InPS2Se2 (space group P1) by PET-OMAD-S (machine-learned potential) → minimum optical phonon frequency ω_min at the Γ point (imaginary modes negative) 59.60 cm^-1, directionally averaged linear coefficient of thermal expansion (CTE) at 300 K 18.59 ×10⁻⁶ K⁻¹, Grüneisen parameter at 300 K 0.690, C_P(T = 300 K) 135.78 J/(mol K), S at 298.15 K 208.02 J/(mol K)
TiTaMo2 (space group F-43m) by GGA-PBEsol → minimum optical phonon frequency ω_min at the Γ point (imaginary modes negative) 164.6 cm^-1, directionally averaged linear coefficient of thermal expansion (CTE) at 300 K 6.671 ×10⁻⁶ K⁻¹, Grüneisen parameter at 300 K 1.722, C_P(T = 300 K) 97.44 J/(mol K), S at 298.15 K 127.48 J/(mol K)
CdSnAs2 (cadmium tin arsenide) (space group P-4m2) by r²SCAN → minimum optical phonon frequency ω_min at the Γ point (imaginary modes negative) 44.76 cm^-1, directionally averaged linear coefficient of thermal expansion (CTE) at 300 K 5.591 ×10⁻⁶ K⁻¹, Grüneisen parameter at 300 K 0.666, C_P(T = 300 K) 95.60 J/(mol K), S at 298.15 K 158.36 J/(mol K) [lab value: CdSnAs2 (I-42d): linear thermal expansion coefficient 4.7 10⁻⁶/K (300 K), heat capacity 97.6 J/(mol K), standard entropy 173.3 J/(mol K)]
stannite copper zinc germanium selenide (Cu2ZnGeSe4) (space group I-42m) by GGA-PBEsol → minimum optical phonon frequency ω_min at the Γ point (imaginary modes negative) 60.90 cm^-1, directionally averaged linear coefficient of thermal expansion (CTE) at 300 K 7.893 ×10⁻⁶ K⁻¹, Grüneisen parameter at 300 K 0.898, C_P(T = 300 K) 190.40 J/(mol K), S at 298.15 K 293.84 J/(mol K)
Mg7In (space group Fm-3m) by GGA-PBEsol → minimum optical phonon frequency ω_min at the Γ point (imaginary modes negative) 88.23 cm^-1, directionally averaged linear coefficient of thermal expansion (CTE) at 300 K 24.42 ×10⁻⁶ K⁻¹, Grüneisen parameter at 300 K 1.631, C_P(T = 300 K) 198.48 J/(mol K), S at 298.15 K 276.32 J/(mol K)
MgPd2Al (space group Fm-3m) by LDA → minimum optical phonon frequency ω_min at the Γ point (imaginary modes negative) 128.7 cm^-1, directionally averaged linear coefficient of thermal expansion (CTE) at 300 K 12.83 ×10⁻⁶ K⁻¹, Grüneisen parameter at 300 K 2.145, C_P(T = 300 K) 95.04 J/(mol K), S at 298.15 K 125.84 J/(mol K)
InAl5Sb6 (space group R3) by r²SCAN → minimum optical phonon frequency ω_min at the Γ point (imaginary modes negative) 46.07 cm^-1, directionally averaged linear coefficient of thermal expansion (CTE) at 300 K 4.451 ×10⁻⁶ K⁻¹, Grüneisen parameter at 300 K 0.570, C_P(T = 300 K) 276.2 J/(mol K), S at 298.15 K 409.1 J/(mol K)
La2Ti2O7 (lanthanum dititanate) (space group C2/m) by r²SCAN → minimum optical phonon frequency ω_min at the Γ point (imaginary modes negative) 79.49 cm^-1, directionally averaged linear coefficient of thermal expansion (CTE) at 300 K 0.131 ×10⁻⁶ K⁻¹, Grüneisen parameter at 300 K 0.016, C_P(T = 300 K) 214.6 J/(mol K), S at 298.15 K 250.2 J/(mol K)
Sc4Sb3Se (space group Pm-3m) by r²SCAN → minimum optical phonon frequency ω_min at the Γ point (imaginary modes negative) 72.99 cm^-1, directionally averaged linear coefficient of thermal expansion (CTE) at 300 K 13.22 ×10⁻⁶ K⁻¹, Grüneisen parameter at 300 K 1.786, C_P(T = 300 K) 195.92 J/(mol K), S at 298.15 K 284.56 J/(mol K)
NiP2 (nickel diphosphide) (space group P2_1/c) by PET-OMAD-S (machine-learned potential) → minimum optical phonon frequency ω_min at the Γ point (imaginary modes negative) 153.9 cm^-1, directionally averaged linear coefficient of thermal expansion (CTE) at 300 K 9.187 ×10⁻⁶ K⁻¹, Grüneisen parameter at 300 K 1.347, C_P(T = 300 K) 63.84 J/(mol K), S at 298.15 K 65.79 J/(mol K) [lab value: NiP2 (C2/c): standard entropy 73.3 J/(mol K) (298 K); NiP2 (cubic pyrite type, Pa-3): heat capacity 66.96 J/(mol K) (ceramic, 303.64 K, calorimetry with 4He cooling)]
Ge3SnO8 (space group P2/m) by r²SCAN → minimum optical phonon frequency ω_min at the Γ point (imaginary modes negative) 142.1 cm^-1, directionally averaged linear coefficient of thermal expansion (CTE) at 300 K 4.441 ×10⁻⁶ K⁻¹, Grüneisen parameter at 300 K 1.096, C_P(T = 300 K) 209.3 J/(mol K), S at 298.15 K 178.0 J/(mol K)
Ga5P3As2 (space group Imm2) by PET-OMAD-S (machine-learned potential) → minimum optical phonon frequency ω_min at the Γ point (imaginary modes negative) 63.94 cm^-1, directionally averaged linear coefficient of thermal expansion (CTE) at 300 K 4.192 ×10⁻⁶ K⁻¹, Grüneisen parameter at 300 K 0.512, C_P(T = 300 K) 225.6 J/(mol K), S at 298.15 K 300.2 J/(mol K)
LaSF (lanthanum fluorosulfide) (space group P-6m2) by GGA-PBEsol → minimum optical phonon frequency ω_min at the Γ point (imaginary modes negative) 137.4 cm^-1, directionally averaged linear coefficient of thermal expansion (CTE) at 300 K 11.45 ×10⁻⁶ K⁻¹, linear thermal expansion coefficient perpendicular to the c axis at 300 K 9.250 ×10⁻⁶ K⁻¹, linear thermal expansivity along c at 300 K 15.85 ×10⁻⁶ K⁻¹, Grüneisen parameter at 300 K 1.622, C_P(T = 300 K) 69.33 J/(mol K)
RhPt (space group P4/nmm) by GGA-PBEsol → minimum optical phonon frequency ω_min at the Γ point (imaginary modes negative) 89.22 cm^-1, directionally averaged linear coefficient of thermal expansion (CTE) at 300 K 7.842 ×10⁻⁶ K⁻¹, Grüneisen parameter at 300 K 2.383, C_P(T = 300 K) 50.46 J/(mol K), S at 298.15 K 71.30 J/(mol K)
Sr3SSe2 (space group Immm) by r²SCAN → minimum optical phonon frequency ω_min at the Γ point (imaginary modes negative) 91.22 cm^-1, directionally averaged linear coefficient of thermal expansion (CTE) at 300 K 13.40 ×10⁻⁶ K⁻¹, Grüneisen parameter at 300 K 1.415, C_P(T = 300 K) 146.82 J/(mol K), S at 298.15 K 230.82 J/(mol K)
MgSc2HfO6 (space group R-3) by PET-OMAD-S (machine-learned potential) → minimum optical phonon frequency ω_min at the Γ point (imaginary modes negative) 128.1 cm^-1, directionally averaged linear coefficient of thermal expansion (CTE) at 300 K 7.442 ×10⁻⁶ K⁻¹, Grüneisen parameter at 300 K 0.904, C_P(T = 300 K) 192.1 J/(mol K), S at 298.15 K 171.0 J/(mol K)
ZrO2 (zirconia) (space group P4_2/nmc), 15 GPa by r²SCAN → minimum optical phonon frequency ω_min at the Γ point (imaginary modes negative) 162.4 cm^-1, directionally averaged linear coefficient of thermal expansion (CTE) at 300 K 6.378 ×10⁻⁶ K⁻¹, linear thermal expansion coefficient perpendicular to the c axis at 300 K 5.973 ×10⁻⁶ K⁻¹, linear thermal expansivity along c at 300 K 7.188 ×10⁻⁶ K⁻¹, Grüneisen parameter at 300 K 1.764, C_P(T = 300 K) 54.66 J/(mol K) [lab value: ZrO2 (tetragonal (Y-TZP), P42/nmc) at ambient pressure: linear thermal expansion coefficient 10 10⁻⁶/K (ceramic, yttria-stabilised); ZrO2 (tetragonal, P42/nmc) at ambient pressure: linear thermal expansion coefficient 10.5 10⁻⁶/K (ceramic, 303 to 873 K, Y2O3-stabilised (Y-TZP)), linear thermal expansion coefficient 11.4 10⁻⁶/K (along c, yttria-stabilised), heat capacity 51.6 J/(mol K) (ceramic, 298 K)]
TiAl (titanium aluminide) (space group Pmma) by r²SCAN → minimum optical phonon frequency ω_min at the Γ point (imaginary modes negative) 153.8 cm^-1, directionally averaged linear coefficient of thermal expansion (CTE) at 300 K 9.210 ×10⁻⁶ K⁻¹, Grüneisen parameter at 300 K 1.425, C_P(T = 300 K) 46.00 J/(mol K), S at 298.15 K 48.04 J/(mol K) [lab value: TiAl (P4/mmm): linear thermal expansion coefficient 11 10⁻⁶/K (296 to 1273 K), heat capacity 49.24 J/(mol K) (298 K), standard entropy 52.3 J/(mol K) (298 K)]
Ga2Al2As3P (space group Cmm2) by PET-OMAD-S (machine-learned potential) → minimum optical phonon frequency ω_min at the Γ point (imaginary modes negative) 68.93 cm^-1, directionally averaged linear coefficient of thermal expansion (CTE) at 300 K 4.212 ×10⁻⁶ K⁻¹, Grüneisen parameter at 300 K 0.518, C_P(T = 300 K) 179.68 J/(mol K), S at 298.15 K 236.64 J/(mol K)
chalcopyrite beryllium silicon nitride (BeSiN2) (space group I-42d) by PET-OMAD-S (machine-learned potential) → minimum optical phonon frequency ω_min at the Γ point (imaginary modes negative) 423.6 cm^-1, directionally averaged linear coefficient of thermal expansion (CTE) at 300 K 3.185 ×10⁻⁶ K⁻¹, Grüneisen parameter at 300 K 0.821, C_P(T = 300 K) 52.12 J/(mol K), S at 298.15 K 30.256 J/(mol K)
AgS2 (space group Pa-3) by GGA-PBEsol → minimum optical phonon frequency ω_min at the Γ point (imaginary modes negative) 65.29 cm^-1, directionally averaged linear coefficient of thermal expansion (CTE) at 300 K 13.39 ×10⁻⁶ K⁻¹, Grüneisen parameter at 300 K 1.451, C_P(T = 300 K) 70.71 J/(mol K), S at 298.15 K 103.05 J/(mol K)
MgRh2In (space group Fm-3m) by GGA-PBEsol → minimum optical phonon frequency ω_min at the Γ point (imaginary modes negative) 166.2 cm^-1, directionally averaged linear coefficient of thermal expansion (CTE) at 300 K 10.11 ×10⁻⁶ K⁻¹, Grüneisen parameter at 300 K 1.882, C_P(T = 300 K) 95.52 J/(mol K), S at 298.15 K 126.28 J/(mol K)
TaNb (space group Fd-3m) by PET-OMAD-S (machine-learned potential) → minimum optical phonon frequency ω_min at the Γ point (imaginary modes negative) 113.0 cm^-1, directionally averaged linear coefficient of thermal expansion (CTE) at 300 K 7.931 ×10⁻⁶ K⁻¹, Grüneisen parameter at 300 K 1.680, C_P(T = 300 K) 48.94 J/(mol K), S at 298.15 K 81.06 J/(mol K)
Bi2O2Se (space group I4/mmm), at 10 GPa by r²SCAN → minimum optical phonon frequency ω_min at the Γ point (imaginary modes negative) 76.87 cm^-1, directionally averaged linear coefficient of thermal expansion (CTE) at 300 K 9.451 ×10⁻⁶ K⁻¹, linear thermal expansion coefficient perpendicular to the c axis at 300 K 9.153 ×10⁻⁶ K⁻¹, linear thermal expansivity along c at 300 K 10.05 ×10⁻⁶ K⁻¹, Grüneisen parameter at 300 K 1.734, C_P(T = 300 K) 111.10 J/(mol K) [lab value: Bi2O2Se (I4/mmm) at ambient pressure: linear thermal expansion coefficient 28.2 10⁻⁶/K (along c, 298 to 398 K, X-ray diffraction)]